{"formula": "monoclinic ZnHgBe2S4", "sg": "Cm, monoclinic", "case": "on the lattice of Be2HgZnSe4", "xc": "SevenNet-l3i5 (machine-learned potential)", "lowest optical phonon at the zone centre (negative if imaginary) [cm⁻¹]": 38.24}
{"formula": "rhombohedral V3TiLi2O8", "sg": "R-3m, rhombohedral", "xc": "r2SCAN+U", "magnetisation [T]": 0.41, "spin polarisation at Fermi level [%]": 100}
{"formula": "rhombohedral Ta4PbO11", "sg": "R32, rhombohedral", "xc": "r2SCAN", "rms displacement along one axis at 0 K (Pb) [Å]": 0.037, "rms displacement along one axis at 0 K (Ta) [Å]": 0.028, "rms displacement along one axis at 0 K (O) [Å]": 0.055}
{"formula": "orthorhombic La5Ge6(111)", "sg": "Cmmm, orthorhombic", "xc": "r2SCAN", "work function [eV]": 3.20}
{"formula": "triclinic C15H11NO4", "sg": "P-1, triclinic", "xc": "r2SCAN+rVV10 shifted to the HSE06 gap", "refractive index at long wavelengths": 1.81, "electronic permittivity": 3.28, "refractive index at 589 nm": 1.86, "birefringence at long wavelengths": 0.321, "birefringence at 589 nm": 0.361, "Abbe number": 21}
{"formula": "cubic LuLiCs2Cl6", "sg": "Fm-3m, cubic", "xc": "r2SCAN+rVV10", "rms displacement along one axis at 0 K (Cs) [Å]": 0.049, "rms displacement along one axis at 0 K (Li) [Å]": 0.110, "rms displacement along one axis at 0 K (Lu) [Å]": 0.036, "rms displacement along one axis at 0 K (Cl) [Å]": 0.063}
{"formula": "RbLiO", "sg": "Pnma", "case": "at 300 K", "xc": "r2SCAN", "median speed (heat carriers along the worst direction) [km/s]": 1.3, "median lifetime (heat carriers along the worst direction) [ps]": 3.1}
{"formula": "MgO2", "sg": "Pa-3", "xc": "MN15-L", "calculated band gap [eV]": 5.60, "experiment": "MgO2 (Pa-3): optical gap 4.41 eV (nanostructure, UV-Vis absorption)"}
{"formula": "CsRbAu2O4", "sg": "Amm2", "xc": "PBEsol", "energy of formation [eV per atom]": -0.84}
{"formula": "rhombohedral Cd5SSe2Te2", "sg": "R3m, rhombohedral", "xc": "r2SCAN", "remark": "doubtful", "lattice thermal conductivity along the c axis at 300 K [W/(m K)]": 3.652}
{"formula": "orthorhombic MoNdO4Cl", "sg": "Pbam, orthorhombic", "xc": "HSE06", "remark": "4f levels left out", "calculated band gap [eV]": 3.80}
{"formula": "rhombohedral CeHO", "sg": "R-3m, rhombohedral", "xc": "HSE06", "calculated band gap [eV]": 2.49}
{"formula": "YbPd2Sn", "sg": "Fm-3m", "xc": "r2SCAN", "elastic constant (C11) [GPa]": 145, "elastic constant (C12) [GPa]": 93.5, "elastic constant (C44) [GPa]": 35.9}
{"formula": "tetragonal Fe3Sc2Si5", "sg": "P4/mnc, tetragonal", "xc": "r2SCAN", "mean Bader charge (Sc) [e]": 1.55, "mean Bader charge (Fe) [e]": -0.55, "mean Bader charge (Si) [e]": -0.29}
{"formula": "orthorhombic AlGaPtRu", "sg": "Pmmm, orthorhombic", "case": "Ru-99 Mossbauer data", "xc": "r2SCAN", "isomer shift against Ru metal (Ru) [mm/s]": -0.64, "quadrupole coupling (Ru) [mm/s]": 0.22, "field gradient Vzz (Ru) [×10²¹ V/m²]": 2.84, "field gradient's asymmetry (Ru)": 0.07}
{"formula": "triclinic Na2CoSe2O8", "sg": "P-1, triclinic", "xc": "r2SCAN+U", "calculated least direct gap [eV]": 3.44}